Calculations on orthorhombic CCl₂F₃I in Cmce, no. 64 (uniaxially strained by -1.2% along [001]) with r²SCAN+D3(BJ) yield an atomic volume of 20.9 Å³/atom.
With r2SCAN, we obtain for trigonal Ge₂N₃H in P-3, no. 147 an atomic volume of 14.5 Å³/atom.
Calculations on VPt in P4/mmm with LAK yield an atomic volume of 14.4 Å³/atom. When VPt (P4/mmm) is measured, the volume is 14.08 Å³/atom (diffraction).
With PET-OMat-S (machine-learned potential), we obtain for tetragonal ordered Mg₀.₅Zn₀.₅GeP₂ in I-4, no. 82 an atomic volume of 21.5 Å³/atom.
With r²SCAN+U, we obtain for monoclinic CsCoMn₂O₆ in C2/m, no. 12 an atomic volume of 14.9 Å³/atom.
Calculations on tetragonal Ta₂Ge in I4/mmm, no. 139 with AM05 yield an atomic volume of 16.7 Å³/atom.
With r²SCAN+rVV10, we obtain for triclinic C₁₄H₁₃NO₅ in P-1, no. 2 an atomic volume of 9.1 Å³/atom.
Calculations on Li2Y2Ge2Mo9O24 in R-3m with r²SCAN+rVV10 yield an atomic volume of 12.2 Å³/atom.